| formula | space group | case | method | volume [Å³/atom] | expt. |
|---|---|---|---|---|---|
| Ge1 Si3 | No. 160 | - | SCAN | 21 | - |
| Al1 B2 | No. 191 | - | DFT-LDA | 8 | - |
| Mg3 O4 Zn1 | No. 221 | - | GGA-PBEsol | 9 | - |
| LiB3 | P42/mmc | - | r²SCAN | 9 | - |
| Ba4 Br6 O2 | No. 137 | - | r²SCAN+rVV10 | 34 | - |
| B1 YSe | - | -1% equibiaxial strain in (001) | GGA-PBEsol | 23 | unstrained YSe (Fm-3m): volume = 23.19 Å³/atom (diffraction) |
| Fe1 Mn2 Rh3 Si2 | No. 160 | - | r²SCAN | 13 | - |
| Ba4 Bi1 N1 Te1 | No. 107 | - | r²SCAN+rVV10 | 37 | - |